Simulation summary

[PBEsol] chalcopyrite silver indium ditelluride (AgInTe2): heat capacity Cp at 300 K = 97.56 J/(mol K), entropy at 298.15 K = 189.44 J/(mol K)
[PET-OMAD-S (machine-learned potential)] Sc2LuMg3 in P-3m1: average linear thermal expansion coefficient at 300 K = 15.28 ppm/°C, Grüneisen parameter at 300 K = 1.272, heat capacity Cp at 300 K = 144.00 J/(mol K), entropy at 298.15 K = 212.40 J/(mol K)
[PBEsol, harmonic, at constant volume] SmLiSiO4 in I-4: PBEsol harmonic phonon heat capacity CV at 298 K = 119.7 J/(mol K)
[a learned potential, quasi-harmonic to first order, at constant pressure, on a structure that the potential relaxed and DFT didn't] ZnMoO4 in Fd-3m: Cp at 300 K (MLIP) = 113.4 J/(mol K)
[PET-OMAD-S (machine-learned potential)] In3As2Sb in I-4m2: lowest optical phonon frequency at Γ (imaginary shown as negative) = 40.75 cm^-1, average linear thermal expansion coefficient at 300 K = 5.710 ppm/°C, Grüneisen parameter at 300 K = 0.623, heat capacity Cp at 300 K = 144.18 J/(mol K), entropy at 298.15 K = 248.10 J/(mol K)
[PBEsol] B3 beryllium telluride (BeTe), pressurized to 4 GPa: average linear thermal expansion coefficient at 300 K = 5.316 ppm/°C, Grüneisen parameter at 300 K = 0.761, heat capacity Cp at 300 K = 40.04 J/(mol K), entropy at 298.15 K = 50.94 J/(mol K) [experimental value: BeTe (F-43m) at ambient pressure: linear thermal expansion coefficient 7.66 10⁻⁶/K (300 K, handbook value)]
[a learned potential, quasi-harmonic to first order, at constant pressure, on a structure that the potential relaxed and DFT didn't] Al5Si5C6N4 in P3m1: Cp at 300 K (MLIP) = 292 J/(mol K)
[r²SCAN, harmonic, at constant volume] TcHfSb in Pnma, element: Sb: harmonic heat capacity CV at 298 K (r2SCAN) = 71.1 J/(mol K)
[r²SCAN, harmonic, at constant volume] LiCa2In in Fm-3m: harmonic heat capacity CV at 298 K (r2SCAN) = 95.2 J/(mol K)
[PBEsol, quasi-harmonic to first order, at constant pressure] tantalum monoboride (TaB) in Pnma: heat capacity at constant pressure at 300 K by PBEsol = 37.8 J/(mol K) [experimental value: TaB (CrB type, Cmcm): heat capacity 47.34 J/(mol K)]
[PBEsol] NaCl-type potassium hydride (KH) (remark: doubtful): average linear thermal expansion coefficient at 300 K = 36.33 ppm/°C, Grüneisen parameter at 300 K = 1.135, heat capacity Cp at 300 K = 39.18 J/(mol K), entropy at 298.15 K = 50.46 J/(mol K) [experimental value: linear thermal expansion coefficient 36 10⁻⁶/K (300 to 673 K), heat capacity 38 J/(mol K) (298 K)]
[PBEsol] xenotime YPO4 in I41/amd: average linear thermal expansion coefficient at 300 K = 4.626 ppm/°C, basal-plane linear expansion coefficient α⊥ at 300 K = 4.334 ppm/°C, CTE ∥ c at 300 K = 5.211 ppm/°C, Grüneisen parameter at 300 K = 0.846, heat capacity Cp at 300 K = 100.62 J/(mol K), entropy at 298.15 K = 93.60 J/(mol K) [experimental value: linear thermal expansion coefficient 6.2 10⁻⁶/K (zircon, 293 to 1273 K, dilatometer), linear thermal expansion coefficient 6 10⁻⁶/K (zircon, along c, 293 to 1293 K, high-temperature XRD), heat capacity 99.24 J/(mol K) (298.15 K, experimental value quoted from Gavrichev et al. 2010), standard entropy 93.84 J/(mol K) (298.15 K, experimental value quoted from Gavrichev et al. 2010)]
[PET-OMAD-S (machine-learned potential)] AlB2-type ZrB2 in P6/mmm, at 5 GPa: entropy at 298.15 K = 37.02 J/(mol K) [experimental value: ZrB2 (C32, P6/mmm) at ambient pressure: standard entropy 35.84 J/(mol K)]
[PBEsol] NaLiSe in F-43m: average linear thermal expansion coefficient at 300 K = 28.12 ppm/°C, Grüneisen parameter at 300 K = 1.417, heat capacity Cp at 300 K = 72.24 J/(mol K), entropy at 298.15 K = 97.89 J/(mol K)
[PBEsol, harmonic, at constant volume] BePtSi3 in P3m1: PBEsol harmonic phonon heat capacity CV at 298 K = 104.5 J/(mol K)
[PET-OMAD-S (machine-learned potential)] RuIr in P4/mmm: lowest optical phonon frequency at Γ (imaginary shown as negative) = 163.4 cm^-1, average linear thermal expansion coefficient at 300 K = 6.508 ppm/°C, basal-plane linear expansion coefficient α⊥ at 300 K = 6.360 ppm/°C, CTE ∥ c at 300 K = 6.804 ppm/°C, Grüneisen parameter at 300 K = 2.352, heat capacity Cp at 300 K = 47.84 J/(mol K)